We ran r2SCAN+rVV10 on Tl2MnHf2Se6 (C2/m) and found that its highest phonon frequency is 228 cm-1, its highest longitudinal phonon frequency at gamma is 225 cm-1, its mean phonon frequency is 114 cm-1, its Debye temperature of the mean phonon frequency is 219 K, its widest phonon gap is 12 cm-1 and its zero point energy is 21.2 meV/atom. Experimentally, GeO2 (rutile, P42/mnm) has a band gap of 4.68 eV (10 K, optical absorption). When alpha-cristobalite germanium dioxide is calculated with DD-r2SCANH, the computed widest gap near the Fermi level is 7.658 eV and the computed gap between filled and empty levels is 7.658 eV. When AmNaRb<sub>2</sub>I<sub>6</sub> (No. 166) is calculated with r2SCAN+rVV10, the formation energy is -1.48 eV/atom. When LiAgF6 (R-3) is calculated with HSE, the computed band gap is 3.40 eV. We ran LDA on GaNaP<sub>2</sub>Se<sub>3</sub>S<sub>3</sub> (No. 1) (remark: doubtful: it includes the strain energy of another functional's geometry) and found that its formation energy is -0.49 eV/atom. We ran HSE on N on the S site in HgCu<sub>2</sub>SiTe<sub>3</sub>S (No. 8) and found that its transition level above valence band (0/-1) is 0.02 eV and its transition level below conduction band (0/-1) is 0.77 eV. We ran r²SCAN on VTiS<sub>3</sub> (No. 148) and found that its formation energy is -1.43 eV/atom. We ran r²SCAN on Sc4Zn2Ga5 (P2/m) and found that its mean Bader charge (Sc) is 1.43 e, its mean Bader charge (Zn) is -0.81 e and its mean Bader charge (Ga) is -0.82 e. When NiCs<sub>3</sub>Cl<sub>5</sub> (No. 2) is calculated with r2SCAN+U+rVV10 shifted to the HSE06 gap, the refractive index at long wavelengths is 1.66, the electronic permittivity is 2.74, the refractive index at 589 nm is 1.68, the birefringence at long wavelengths is 0.024, the birefringence at 589 nm is 0.028 and the Abbe number is 42. We ran SevenNet-0 (machine-learned potential) on AlYLa<sub>2</sub>O<sub>6</sub> (No. 148) and found that its elastic constant C44 is 39.01 GPa, its Poisson's ratio (Hill average) is 0.336, its longitudinal speed of sound in a polycrystal is 5.704 km/s, its transverse speed of sound in a polycrystal is 2.837 km/s and its elastic Debye temperature is 398.9 K. We ran HSE on Ba2CuCd4Al3 (P-4m2) and found that its computed band gap is 0.00 eV. When beta-NaFeO2-type magnesium silicon nitride is calculated with r²SCAN, the electron Frohlich coupling is 0.875, the electron polaron binding is 92 meV, the electron polaron mass is 0.43 m_e, the hole Frohlich coupling is 1.92, the hole polaron binding is 206 meV and the hole polaron mass is 2.5 m_e. We ran r2SCAN+U+rVV10 on layered double perovskite MnBi<sub>2</sub>Cs<sub>4</sub>Cl<sub>12</sub> and found that its energy above hull is 0.0 meV/atom, its density is 4.01 g/cm³ and its formation energy with spin-orbit coupling is -1.751 eV/atom. When AcAg<sub>2</sub>NaCl<sub>6</sub> (No. 146) is calculated with HSE, the computed least direct gap is 3.96 eV, the computed band gap with spin-orbit coupling is 3.93 eV and the computed least direct gap with spin-orbit coupling is 3.93 eV. When NbPO5 (P4/nmm) (+0.8% biaxial strain in the (100) plane) is calculated with r2SCAN+D3(BJ)-ATM, the energy relative to the unstrained cell is 1.202 meV/atom and the mean in-plane stress, positive in tension is 1.961 GPa. We ran TASK on Ti<sub>2</sub>BeO<sub>5</sub> (No. 63) and found that its computed excess of the least direct gap over the band gap in TASK is 0.05 eV.